When PbH3Br (Cmc21) (at 5 GPa) is calculated with r2SCAN+D3(BJ), the computed band gap Eg is 3.1 eV.
We ran HSE06 on C24H30N2O6 (P1, triclinic) and found that its computed band gap Eg is 4.0 eV.
We ran HSE06 on Cu10Co4MnSn5S20 (I-4) and found that its computed band gap Eg is 1.6 eV.
We ran optB88-vdW on Ta3NbMo2 (P4/mmm) and found that its computed band gap Eg is 0.0 eV.
We ran r2SCAN on Ba2In2O5 (Ima2) and found that its computed band gap Eg is 1.4 eV. Measurements on it find an optical gap of 2.94 eV (at an unstated temperature, by diffuse reflectance spectroscopy, on a polycrystal).
When HfCuGa (P63mc, hexagonal) is calculated with r2SCAN, the computed band gap Eg is 0.0 eV.
We ran LDA on Si5C4Ge (Cm) and found that its computed band gap Eg is 0.0 eV.
We ran r2SCAN on Fe2Nb4O13 (C2/m, monoclinic) and found that its computed band gap Eg is 2.4 eV.
We ran HSE06 on Mg8ZnN6 (P63/mcm, hexagonal) and found that its computed band gap Eg is 2.2 eV.
We ran DD-RSH-CAM with spin-orbit coupling on Ba3Sc2O6 (I4/mmm) and found that its computed band gap Eg is 4.7 eV.
We ran HSE06 on TlN2F (Cm, monoclinic) and found that its computed band gap Eg is 4.0 eV.
We ran r2SCANh on TlAgCdS2 (P2/c, monoclinic) and found that its computed band gap Eg is 2.0 eV.